r2SCAN+rVV10 run on CsRb2NpBr8 (space group P2/m) finished: average volume per atom = 42.3 Å^3/atom
HISS+SOC run on barium silver silicide (BaAgSi₃) (space group I4mm, tetragonal) finished: average volume per atom = 20.7 Å^3/atom
r2SCAN+U+rVV10 run on CoSbF₆ (space group P2₁, monoclinic) finished: average volume per atom = 13.6 Å^3/atom
r2SCAN+rVV10 run on sodium hafnium telluride (Na₂Hf₃Te₆) (space group C2/m, monoclinic) finished: average volume per atom = 29.2 Å^3/atom
DFT-r2SCAN run on NdP3O9 (space group C2221) finished: average volume per atom = 13.5 Å^3/atom; vs measured: volume 13.35 Å³/atom (diffraction)
DFT-r2SCAN run on Cs2NaAs3O9 (space group P63/m) finished: average volume per atom = 18.3 Å^3/atom
r2SCANh run on titanite-type CaSi₂O₅ finished: average volume per atom = 10.0 Å^3/atom; vs measured: volume 10.00 Å³/atom (diffraction)
DFT-r2SCAN run on Pd₂Cl₅F₃ (space group Cm, monoclinic) finished: average volume per atom = 19.3 Å^3/atom
HISS run on ReSTe (space group F4̄3m, cubic) finished: average volume per atom = 21.1 Å^3/atom; vs measured: volume 21.11 Å³/atom (296 K, diffraction)
HSE06+D3(BJ) run on I (space group I4/mmm, tetragonal) finished: average volume per atom = 34.7 Å^3/atom; vs measured: I (Cmce): volume 41.15 Å³/atom (100 K, diffraction)
r2SCAN+U run on nickel iron oxide (NiFe₂O₄) (space group Ima2, orthorhombic) finished: average volume per atom = 10.5 Å^3/atom
r2SCAN+U+rVV10 run on potassium thallium iron bromide (KTlFe₂Br₈) (space group P1̄, triclinic) finished: average volume per atom = 35.0 Å^3/atom
PET-MAD-S 1.6 (machine-learned potential) run on ordered Ga₀.₂₅Al₀.₇₅P₀.₅As₀.₅ (space group Pmm2, orthorhombic) finished: average volume per atom = 21.6 Å^3/atom
r2SCAN+rVV10 run on scandium tungsten rhenium oxide (ScWReO₈) (space group P3m1, trigonal) finished: average volume per atom = 15.6 Å^3/atom
MS-PBEl run on indium selenide (In₂Se₅) (space group I4/m, tetragonal) finished: average volume per atom = 29.8 Å^3/atom
DFT-r2SCAN run on Y₅P₄S (space group I4/m, tetragonal) finished: average volume per atom = 22.6 Å^3/atom
DFT-r2SCAN run on monoclinic In₂Ge₂O₇ finished: average volume per atom = 13.0 Å^3/atom; vs measured: volume 12.73 Å³/atom (300 K, diffraction)
r2SCAN+D3(BJ)-ATM+SOC run on GaSCl (space group P2₁/m, monoclinic) finished: average volume per atom = 24.4 Å^3/atom
r2SCAN+U+rVV10 run on potassium manganese iron bromide (KMnFe₂Br₈) (space group P1, triclinic) finished: average volume per atom = 31.1 Å^3/atom
DFT-r2SCAN run on Ti8C4N (space group R-3m) finished: average volume per atom = 12.2 Å^3/atom
DFT-r2SCAN run on strontium hafnium zirconium arsenide (Sr₃Hf₂ZrAs₆) (space group C2/m, monoclinic) finished: average volume per atom = 24.8 Å^3/atom
DFT-r2SCAN run on ytterbium osmium boride (YbOsB₄) (space group Pbam, orthorhombic) finished: average volume per atom = 10.0 Å^3/atom
HSE06+D3(BJ) run on 2H-NbSe₂ finished: average volume per atom = 20.5 Å^3/atom; vs measured: volume 21.44 Å³/atom (diffraction)
r2SCAN+rVV10 run on silver bismuth bromide (AgBiBr₄) (space group P2/m, monoclinic) finished: average volume per atom = 31.0 Å^3/atom
WC run on indium oxide (InO) (space group I4/mmm, tetragonal) finished: average volume per atom = 18.1 Å^3/atom
r2SCAN+rVV10 run on cesium calcium indium chloride (Cs₃Ca₂InCl₉) (space group P3̄m1, trigonal) finished: average volume per atom = 31.2 Å^3/atom
DFT-r2SCAN run on La3SbO3 (space group C2/m) finished: average volume per atom = 22.2 Å^3/atom; vs measured: volume 22.02 Å³/atom (293 K, diffraction)
r2SCANh run on zinc-blende HgTe, no spin finished: average volume per atom = 35.1 Å^3/atom; vs measured: HgTe (F-43m): volume 33.50 Å³/atom (diffraction)
DFT-r2SCAN run on ZrWTc₂ intermetallic (space group Fm3̄m, cubic) finished: average volume per atom = 16.1 Å^3/atom
DFT-r2SCAN run on zinc phosphide (ZnP₄) (space group P2₁/c, monoclinic) finished: average volume per atom = 18.4 Å^3/atom
r2SCAN+D3(BJ) run on ordered HfTeSe₀.₅S₃.₅ (space group P1, triclinic) finished: average volume per atom = 24.0 Å^3/atom
DFT-r2SCAN run on Ti3P-type La₃Ge (space group P4₂/n, tetragonal) finished: average volume per atom = 32.3 Å^3/atom